Simulation summary

Mg4Te3Se (space group R3m) by r2SCAN+rVV10 and r2SCAN → largest thickness-shear coupling k² 2.1 %, maximum e31,f of a clamped film 0.18 C/m2, energy-harvesting figure of merit FOM_max 0.48 GPa
Ni2PtS6 (space group C2/m), 600 K by r2SCAN+rVV10 → a-axis lattice thermal conductivity of a single 100 nm grain 1.2 W/(m K), b-axis lattice thermal conductivity of a single 100 nm grain 24 W/(m K), κL along c in a single 100 nm grain 8.8 W/(m K)
La4MgZn5 (space group P4/mmm) by r2SCAN meta-GGA → DOS at EF 0.76 per eV per atom
TbRh3B2 (space group P6/mmm) by r2SCAN meta-GGA (remark: 4f moments left out) → magnetic moment per atom 0.00 μB/atom
MgVO3 (space group Cmcm) by r2SCAN+U (remark: the magnetic order is undecided) → maximum local magnetic moment 0.72 Bohr magnetons, μ_0M_s 0.00 T, E(lowest non-FM order) − E(FM) 0.0 meV per magnetic atom
InOF (space group P41212) by r2SCAN meta-GGA → modulus of rigidity (G) 41.3 GPa, elastic modulus 112 GPa, lateral contraction ratio ν 0.36, ρ 6.06 g/cm^3, bulk modulus 125 GPa, universal anisotropy index A^U 3.5 [measured: InOF (Fddd): density 6.6 g/cm³]
Sn4Pb (space group P-3m1) by WC → formation energy per atom 0.01 eV atom⁻¹
BeGeSb2 (space group I-42d) by r2SCAN + SOC (remark: The undoped crystal's own electrons and holes change the coefficient by 10 μV/K or more up to 10¹⁹ per cm³ at 300 K, up to 10¹⁹ at 600 K and up to 10²⁰ at 900 K, and the second set's often at heavier doping and lower temperature too. Those values hang on the gap, and on giving electrons and holes the same relaxation time. r2SCAN usually makes a gap too narrow. HSE06 gives these bands a gap of 0.36 eV) → intrinsic carrier conc. (T = 300 K) 3.4e+18 cm^-3, intrinsic carrier conc. (T = 600 K) 1.4e+19 cm^-3, intrinsic carrier conc. (T = 900 K) 3.1e+19 cm^-3
TaZn2Al (space group P4/mmm) by r2SCAN meta-GGA → bulk modulus K 145 GPa
La2HfZrO7 (space group Cm), at a pressure of 15 GPa by DFT (PBEsol) (remark: without LO-TO splitting) → highest Γ-point phonon frequency 695 1/cm
Na3Y(CO3)3 (space group Ama2) by r2SCAN meta-GGA (remark: signs depend on the cell's orientation) → clamped-ion electro-optic coefficient r33 -0.87 pm/V, clamped-ion electro-optic coefficient r13 0.60 pm/V, clamped-ion electro-optic coefficient r51 0.64 pm/V, clamped-ion electro-optic coefficient r42 0.17 pm/V, clamped-ion electro-optic coefficient r23 0.16 pm/V
ZnTi2Se4 (space group Fd-3m) by r2SCAN meta-GGA → ε″ (interband, 0.5 eV) 14, ε″ (interband, 0.75 eV) 9.4, ε″ (interband, 1 eV) 6.8, ε″ (interband, 1.25 eV) 2.8, ε″ (interband, 1.5 eV) 1.1, ε″ (interband, 2 eV) 3.1
GeS2 (space group P63mc) by optB86b-vdW → ρ 3.81 g/cm^3, E_compound − E_competing phases 81 meV atom⁻¹ [measured: GeS2 (phase not stated): density 2.9 g/cm³]
NiPtS2Cl2 (space group R-3m) by r2SCAN+rVV10 (remark: without scattering by spins) → phononic thermal conductivity κph parallel to the crystallographic a axis at 300 K from the BTE at the r2SCAN level 42.38 W/(m K), κph(300 K) parallel to b from the Peierls–Boltzmann equation at the r²SCAN level 42.38 W/(m K), κL along c at 300 K (r2SCAN-BTE) 1.01 W/(m K), mean κ_lat at 300 K with no phonon–isotope scattering (r2SCAN phonon BTE) 29.71 W/(m K), vdW-corrected r2SCAN phonon thermal conductivity κph in the direction of best heat conduction at 300 K 42.4 W/(m K)
Na2Si2O5 (space group Pna21) by r2SCAN meta-GGA → self-trapped hole level depth 2.55 eV, self-trapping energy EST of a hole 1.09 eV
LiTlZrSe3 (space group P21/m) by r2SCAN+rVV10 shifted to the HSE06 gap → refractive index at 589 nm for light polarized at 4° to a 3.13, refractive index at 589 nm nearly normal to the ab plane 3.52, refractive index nb at 589 nm 4.36
Nb3Co2Cu (space group P4/mmm) by r2SCAN meta-GGA → DOS within ~0.2 eV of EF 0.936 states/eV per atom
CaIrPdSn2 (space group P4/nmm) by r2SCAN meta-GGA → volume-normalized absorption cross section of a small nanosphere in water (400–700 nm) 30 μm²/μm³, volume-normalized absorption cross section of a small nanosphere in water (700–1350 nm) 5.1 μm²/μm³
Ca4NiO5 (space group Pmc21) by HSE06 hybrid DFT (remark: the magnetic order is undecided) → magnetic moment per atom 0.00 μB/atom
I-42d AgGaS2(101) on I-42d CuGaSe2(101) by r2SCAN+rVV10 → work of separation 1.31 J/m2, shortest interfacial contact distance 2.27 angstrom, dipole at the interface 0.25 eV
SnAs2O4 (space group P21/c) by r2SCAN meta-GGA → hole effective mass along the b axis 0.59 m₀, hole effective mass along c 1.1 m₀
Sc6Fe2Bi (space group Immm) by r2SCAN + SOC → spin magnetization μ₀M 0.08 T
C18H10O4 (space group P-1) by DFT-LDA (remark: doubtful: it includes the strain energy of another functional's geometry) → formation energy per atom -0.22 eV atom⁻¹
Ce4OS4Cl2 (space group Cmc21) by r2SCAN meta-GGA (remark: One compound that might be among its lowest competing phases, Ce10OS14 (from the Materials Project, space group I4_1/acd, with 100 atoms in its primitive cell), went uncalculated, so the energy above the hull may be too low) → ΔE_hull 20 meV atom⁻¹